First-principles data

| compound | space group | case | experimental value | method | remark | result |
|---|---|---|---|---|---|---|
| NbTi2Zn2 | P-1 | - | - | DFT (r2SCAN) | - | real part of the dielectric function at 633 nm 0.57; imaginary part of the dielectric function at 633 nm 24 |
| CuInSSe | I212121 | - | CuInSSe (alloy, I-42d): band gap 1.2 eV | PBE0 | - | calculated energy band gap 1.60 eV |
| PuBr3F | P1 | - | - | hybrid DFT (HSE06) | - | calculated energy band gap 1.55 eV |
| Ge2SbScSe5 | P3m1 | - | - | TASK | - | density of states N(E) averaged over approximately E_F ± 0.2 eV 0.126 states/eV per atom |
| BaLa2O5Pt | P4/mbm | H interstitial (H_i) | - | r²SCAN with HSE06 band edges | - | free-to-bound emission linewidth at room temperature (hole capture in charge state -1) 0.64 eV |
| CHN | I4mm | - | - | AFQMC | - | cohesion energy 4.650 eV atom⁻¹ |
| Cu6MnS10Y4 | P-1 | - | - | r²SCAN shifted to the HSE06 gap | - | calculated onset energy in excess of the band gap E_g 0.17 eV; photon energy hν at the 10 per micron onset of direct absorption 2.89 eV; absorption coefficient at 589 nm from direct transitions 0.00 per μm; η_max of an ideal 0.5 μm thick solar cell (direct transitions only) 10.4 % |
| Br4GeKRb | I4mm | - | - | r²SCAN+rVV10 | - | E_f -1.37 eV atom⁻¹ |
| BaMn2O5Y | P4/mmm | neutral Y-site vacancy (V_Y), Y-rich limit | - | r²SCAN+U | - | unrelaxed defect formation energy 10.79 eV; change in total magnetization 0.0 μ_B |
| Ga2LaPd4Y2 | C2/m | - | - | DFT (r2SCAN) | - | imaginary part of the interband dielectric function at 3 eV 8.0; imaginary part of the interband dielectric function at 5 eV 7.5 |
| GeLaPt3 | Cmcm | - | - | DFT (r2SCAN) | - | principal EFG component V_zz at the Ge site 6.48 ×10²¹ V/m²; EFG asymmetry parameter η at the Ge site 0.59 |
| GaHf4Pd | P4/mcc | - | - | DFT (r2SCAN) | - | number of 4p electrons per gallium atom in filled states 2.5; E_F-referenced center of mass of the occupied Ga 4p partial DOS -2.57 eV |
| high-temperature La2O6W | - | La/W site exchange, charge: 0 | - | DFT (r2SCAN) | - | close anti-site pair energy 2.96 eV |
| Mg3Rh5P2 | P4/mbm | - | - | DFT (r2SCAN) | - | D(E_F) 0.28 per eV per atom |
| TaTe4Zr | P-3m1 | - | - | r²SCAN+rVV10 | - | bulk modulus 31 GPa |
| orthorhombic FeSe2 (101) grown on tetragonal GeO2 (110) | - | - | - | r²SCAN+rVV10 | - | ideal work of separation (W_sep) 0.411 J m⁻²; minimum interfacial distance 2.29 Å; interfacial dipole -0.610 eV |
| interface between PtSi and Si (100), with segregated Be | - | - | - | DFT (r2SCAN) | - | specific interface energy γ_i 0.74 J m⁻² |
| C18H16Cl2N4O2S2 | P-1 | - | - | r²SCAN+rVV10 | - | bulk modulus 14 GPa |
| As3La8S4Se | R-3m | - | - | r²SCAN+rVV10 | - | small-sphere absorption in water over the 400–700 nm range 11 μm²/μm³; small-sphere absorption in water over the 700–1350 nm range 28 μm²/μm³ |
| Mg2In2S5 | P-3m1 | - | - | optB86b-vdW | - | atomic volume 22.4 A^3/atom |
| O10Sn2Ti3 | Cmm2 | - | - | DFT (r2SCAN) | - | pressure coefficient of the band gap dE_g/dP 10.0 meV/GPa; calculated slope of E_g versus the natural logarithm of volume -2.19 eV; calculated volume deformation potential of the minimum direct band gap -2.19 eV; B 218 GPa |
| As2Ba4BrI | R-3m | - | - | AM05 | doubtful: it includes the strain energy of another functional's geometry | E_f -1.56 eV atom⁻¹ |
| Co2CrNPt | P4/mmm | - | - | SevenNet-l3i5 (machine-learned potential) | - | Voigt–Reuss–Hill shear modulus 77.73 GPa; Hill-averaged Young's modulus 211.3 GPa; elastic tensor component C11 349.1 GPa; elastic tensor component C12 216.7 GPa; elastic tensor component C13 154.3 GPa; elastic tensor component C33 517.6 GPa |
| CuZn4O5 | Immm | - | - | AM05 | - | magnetic moment per atom 0.07 μB per atom |
| Ge3LaMn | I4mm | - | - | DFT (r2SCAN) | - | E_f -0.44 eV atom⁻¹ |
| In2N3Sc | P-3m1 | (0001)-plane biaxial strain: -1% | - | PET-OMat-S+D3(BJ) (machine-learned potential) | - | average κ_L at room temperature 10.91 W/m-K; basal-plane (⊥ c) lattice thermal conductivity at room temperature 11.33 W/m-K; c-axis component of the lattice thermal conductivity tensor at room temperature 10.07 W/m-K; directionally averaged lattice thermal conductivity at room temperature without isotope scattering 10.92 W/m-K |
| BaBi2F12 | P-1 | hole-type charge carriers | - | r²SCAN + SOC | The holes are so heavy that they may hop rather than move in bands, which the calculation assumes | largest ratio of power factor to scattering time at room temperature 6.7 ×10¹⁰ W/(m K² s) |
| PtBi2 | P31m | - | - | r²SCAN+rVV10 | - | single-layer strain on separation from the parent crystal -1.1 %; d_interlayer (bulk) 6.21 Å; d_min (interlayer, atom to atom) 3.52 Å |
| CaCuFeP2 | I-4m2 | - | - | MACE-MPA-0 (machine-learned potential) | not the ground state | E_f -0.62 eV atom⁻¹ |
| body-centered tetragonal In (110) grown on L12 NbRh3 (100), lattice match 2 | - | - | - | r²SCAN+rVV10 | - | ideal work of separation (W_sep) 3.50 J m⁻²; minimum interfacial distance 2.61 Å; work function of In minus that of NbRh3 -0.596 eV |
| C3HfNbV | P-3m1 | - | - | DFT (PBEsol) | - | lowest optical phonon frequency at Γ (imaginary shown as negative) 87.10 1/cm |
| NiHfF6 | R-3 | - | - | r²SCAN+U | - | maximum integrated spin magnetization within an atomic sphere 1.77 μ_B |